Simulation summary

- NdIr2 [Fd-3m]: DFT-r2SCAN energy of formation -0.78 eV per atom [experimental value: formation enthalpy = -202.8 kJ/mol (powder, direct synthesis calorimetry)]
- FeMo2O8Pb [C2/m], Mössbauer hyperfine parameters of 57Fe: DFT-r2SCAN isomer shift against α-iron (Fe) 1.06 mm/s, quadrupole splitting (Fe) 2.99 mm/s, field gradient Vzz (Fe) 17.8 ×10²¹ V/m², field gradient's asymmetry (Fe) 0.21, spin moment in atomic sphere (Fe) 3.47 μB